We ran r2SCAN+SOC on tetragonal Mn2FeGa (P4/mmm, tetragonal) and found that its density of states N(E) averaged over approximately E_F ± 0.2 eV is 0.684 states/eV per atom, its largest local spin magnetic moment μ_spin is 2.812 Bohr magnetons and its maximum magnitude of the site-projected orbital moment is 0.028 Bohr magnetons. When triclinic RbAg2MnCl6 (P-1, triclinic) is calculated with HSE06, the calculated VBM–CBM gap is 0.2 eV. We ran r2SCAN+rVV10 on Cmcm YGe3(021) on F-43m SiGe(110) (remark: this method failed a lab check: work of separation) and found that its separation work is 1.77 J m-2. When maricite NaFePO4 is calculated with r2SCAN+U, the V/N is 11 Å^3/atom. As measured, it has a volume of 11.12 Å³/atom (diffraction).